Simulation summary

Formula & Symmetry & System & experiment & Functional & Remark & Result \\
\hline
orthorhombic AsCaPd$_{2}$ & Pnma & - & - & r2SCAN & - & Pd 4d electron count per atom (filled states) 9.4; mean energy of the filled palladium 4d states measured from the Fermi level -3.13 eV; As 4s electron count per atom (filled states) 1.6; mean energy of the filled arsenic 4s states measured from the Fermi level -11.92 eV; As 4p electron count per atom (filled states) 4.0; mean energy of the filled arsenic 4p states measured from the Fermi level -3.99 eV \\
rhombohedral CMgN$_{2}$ & R-3m & +2.25% equibiaxial strain in (0001) & - & HSE06+BSE & - & E$_{b}$ (lowest direct exciton) 1.191 eV; 589 nm refractive index with excitonic contributions included 1.923 \\
zeta-Fe$_{2}$N & - & - & Fe2N (P-31m): volume 9.75 Å³/atom (diffraction) & PBEsol & - & volume per atom 8.9 Å³ per atom \\
orthorhombic CaSb$_{5}$Y$_{4}$ & Immm & - & - & r2SCAN+rVV10 & - & Y 4d electron count per atom (filled states) 2.0; Sb 5s electron count per atom (filled states) 1.6; mean energy of the filled antimony 5s states measured from the Fermi level -8.46 eV; Sb 5p electron count per atom (filled states) 4.0; mean energy of the filled antimony 5p states measured from the Fermi level -1.56 eV \\
Sc4C2O & R-3m & - & - & r2SCAN & - & avg. Im ε$_{inter}$ for λ from 800 to 2500 nm 12 \\
monoclinic HgMg$_{2}$Se$_{3}$ & Cc & - & - & G₀W₀@r2SCAN (with r2SCAN's spin-orbit coupling added) & - & calculated direct QP gap (G₀W₀+SOC) 2.60 eV; calculated direct QP gap minus fundamental QP gap (G_0W_0, SOC included) 0.00 eV \\
Ti$_{5}$Si$_{3}$/Si(001), with segregated Ca & - & - & - & r2SCAN & - & specific interface energy γ$_{i}$ 0.70 J/m2 \\
PbMn(PO4)2 & C2/m & - & - & r2SCAN+U & - & minimum phosphorus–oxygen bond distance d$_{min}$ 1.51 Å; minimum manganese–oxygen bond distance d$_{min}$ 1.85 Å; minimum lead–oxygen bond distance d$_{min}$ 2.61 Å \\
rhombohedral AgAsO$_{3}$ & R-3 & electron transport & - & r2SCAN+SOC & The undoped crystal's own electrons and holes change the coefficient by 10 μV/K or more up to 10¹⁸ per cm³ at 900 K, and the second set's often at heavier doping and lower temperature too. Those values hang on the gap, and on giving electrons and holes the same relaxation time. r2SCAN usually makes a gap too narrow. HSE06 gives these bands a gap of 2.17 eV & thermoelectric power at 600 K and a carrier density of 1e+18 cm⁻³ -422 μV/K; thermoelectric power at 600 K and a carrier density of 1e+19 cm⁻³ -230 μV/K; thermoelectric power at 600 K and a carrier density of 1e+20 cm⁻³ -80 μV/K \\
trigonal Cd$_{2}$F$_{9}$Rb$_{3}$Sr & P-3m1 & - & - & r2SCAN & - & mean Bader charge on rubidium atoms 0.91 e; mean Bader charge on strontium atoms 1.69 e; mean Bader charge on cadmium atoms 1.49 e; mean Bader charge on fluorine atoms -0.82 e \\
fluorite-type CoSi2 & Fm-3m & - & volume 12.87 Å³/atom (diffraction) & r2SCAN & - & volume per atom 12.5 Å³ per atom \\
monoclinic Br$_{6}$CaTiTl & C2/c & - & - & r2SCAN+U+rVV10 & - & E$_{VBM}$ − E$_{VBM}$(opposite spin) 0.43 eV; fully spin-polarised energy range at the bottom of the conduction band 0.65 eV \\
film of Fe$_{2}$B(001) on cubic TaN(100) & - & - & - & r2SCAN+rVV10 & - & work of separation 3.63 J/m2; shortest nearest-neighbour distance across the interface 1.61 Å; work function of the film minus that of the substrate 2.16 eV \\
tetragonal AuFePt$_{2}$ (110) surface & P4/mmm & 5.9 Å slab & - & r2SCAN & - & magnetic moment per atom 1.04 μB/atom \\
BaNiCrS3 & Cmcm & - & - & r2SCAN & - & Fermi-level density of states 0.38 per eV per atom \\
orthorhombic N$_{4}$SiSnZn$_{2}$ & Pmn2$_{1}$ & - & - & HSE06 & - & calculated band-gap energy 2.56 eV \\